compound; space group; system; functional; remark; result; expt.
Se2S; No. 5; evaluated at temperature T = 600 K; r²SCAN+rVV10; -; "lattice contribution to the thermal conductivity parallel to a 0.46 W/mK; lattice thermal conductivity κl in the b direction 0.36 W/mK; LTC along the c-axis 1.8 W/mK"; -
ZnCN2; No. 160; -; r²SCAN+rVV10; -; atomic volume 12.1 A^3/atom; ZnCN2 (I-42d): volume = 13.16 Å³/atom (293 K, diffraction)
MgSe/MgS on MgS0.5Se0.5(001); -; -; HSE06+SOC; -; "CBO (second layer relative to the first layer) 0.129 eV; VBO (first layer relative to the second layer) 0.691 eV; calculated Eg(first layer) 3.54 eV; calculated Eg(second layer) 4.36 eV"; -
P63mc BeO(10-10) on Pnnm FeAs2(010); -; -; r²SCAN+rVV10 with HSE06 band edges; -; "VBO (film relative to the substrate) -2.64 eV; CBO (film relative to the substrate) 5.63 eV"; -
CeBaCl5; No. 15; -; r²SCAN+U shifted to the HSE06 gap; -; "refractive index at 589 nm at 41° to the c axis 1.74; real part of the refractive index for E ∥ b at 589 nm 1.78; refractive index at 589 nm for light polarized at 45° to a 1.78"; -
a-Ti–Ba–Si–Bi–O (22.3 at.% Ti, 6.8 at.% Ba, 4.3 at.% Si, 2.5 at.% Bi and 64 at.% O); -; -; r²SCAN+rVV10; a learned potential made the glass; "cv (harmonic, 100 K) 0.210 J/g·K; cv (harmonic, 150 K) 0.312 J/g·K; cv (harmonic, 200 K) 0.393 J/g·K; cv (harmonic, 250 K) 0.454 J/g·K; cv (harmonic, 300 K) 0.500 J/g·K; cv (harmonic, 400 K) 0.561 J/g·K"; -
Im-3m Nb(111) on P-3m1 La2O2Se(0001); -; -; r²SCAN+rVV10; -; "shortest interatomic distance across the interface 2.05 Å; interfacial dipole 1.51 eV"; -
(11-20)-oriented CuPt-ordered InP0.5As0.5 surface; No. 160; film thickness 8.5 Å; PBEsol; -; E_vac − E_CBM 4.01 eV; -
NiCu3Se4; No. 215; -; r2SCAN; -; largest on-site spin moment (sphere-integrated) 0.87 Bohr magnetons; -
ordered NaBr0.75Cl0.25; No. 221; -; r²SCAN+rVV10; -; "electron DOS effective mass 0.34 m_0; NC (300 K) 5e+18 cm^-3; energy of the next conduction band above the lowest one 1.91 eV; valence-band hole effective mass 2.5 m_0; valence-band density-of-states effective mass 6.1 m_0; effective density of states in the valence band at 300 K 3.8e+20 cm^-3"; -
Ni2NaRb3Cl9; No. 164; -; HSE06; -; calculated bandgap Eg for a single spin orientation 3.29 eV; -
AlCa3Na3Sb4; No. 186; -; r²SCAN+rVV10; -; "convex hull distance ΔE_hull 0.0 meV per atom; cohesive energy per atom 3.14 eV per atom; mass density 3.58 g/cm3; heat of formation with spin-orbit effects included -0.874 eV per atom"; -
SiO2; No. 4; pressure: 4 GPa; PET-OMat-S (machine-learned potential); -; atomic volume 13.5 A^3/atom; SiO2 (P3221) at ambient pressure: volume = 12.56 Å³/atom (298 K, diffraction)
NiMg30YO32; No. 123; -; r²SCAN+U; -; bulk modulus B0 164 GPa; -
In2AlP2As; I-4m2; -; PET-OMAD-S+D3(BJ) (machine-learned potential); -; "lowest zone-centre optic mode frequency (negative when imaginary) 51.37 1/cm; lattice thermal conductivity (κxx + κyy + κzz)/3 at 300 K 16.24 W/mK; lattice thermal conductivity κ⊥ (normal to c) at 300 K 18.78 W/mK; average κL at 300 K (isotopically pure) 16.26 W/mK"; -
Ag2MgBa; No. 166; -; BEEF-vdW; -; atomic volume 29.7 A^3/atom; -
FeCo5S8; No. 216; evaluated at temperature T = 600 K; r2SCAN; -; "phonon frequency below which 50% of the heat is carried 75 1/cm; phonon frequency below which 90% of the heat is carried 184 1/cm"; -
BiIn2Au2Sb; No. 115; (001) biaxial strain, ε = +1%; HSE06; -; lowest zone-centre optic mode frequency (negative when imaginary) 41.54 1/cm; -
Cs2CdSnTe4; Fddd; -; HSE06; -; "calculated min. direct gap 1.65 eV; calculated SOC-corrected band gap 1.42 eV"; -
a-Ta–Hf–Zr–O (14.2 at.% Ta, 13.6 at.% Hf, 3.1 at.% Zr and 69 at.% O); -; -; r2SCAN; a learned potential made the glass; static relative permittivity 20.0; -
monoclinic CuNbO3(021)/PbFCl-type BaHCl(101) stack; -; -; r²SCAN+rVV10; -; "work of separation 1.19 J/m²; shortest interatomic distance across the interface 1.49 Å; interfacial dipole 0.615 eV"; -
Ni2BiS; Pmma; -; r²SCAN+rVV10; -; "Bader volume averaged over Ni sites 11.3 Å3; Bader volume averaged over Bi sites 26.7 Å3; Bader volume averaged over S sites 20.9 Å3"; -
NaInCr2O8·2H2O; No. 12; -; r2SCAN; -; "elastic stiffness constant C44 23.8 GPa; elastic stiffness constant C55 20.2 GPa; elastic stiffness constant C66 13.2 GPa; elastic stiffness constant C15 -9.6 GPa; elastic stiffness constant C25 2.1 GPa; elastic stiffness constant C35 3.5 GPa"; -
Ti; P6/mmm; at 600 K; r2SCAN; -; "median phonon group velocity (heat-carrying modes, minimum-κ direction) 2.2 km/s; median relaxation time of heat-carrying phonons along the lowest-κ direction 3.3 ps"; -